Calculated properties

Crystal	Space group	Functional	Result	experimental value
pyrite-type MnS2	-	HSEsol	computed band-gap energy 2.11 eV	band gap 2.0 eV (approximate value quoted from Zhou et al.)
Ca3InAl	No. 63	DFT (r2SCAN)	average Bader charge of Ca 1.22 e; average Bader charge of In -1.87 e; average Bader charge of Al -1.77 e	-
cubic TiBr4	-	DFT-PBEsol	volume 36.9 Å^3/atom	volume 35.67 Å³/atom (diffraction)
Pb2HfTiO6	R3	DFT (r2SCAN)	magnetization M 0.00 μB/atom	-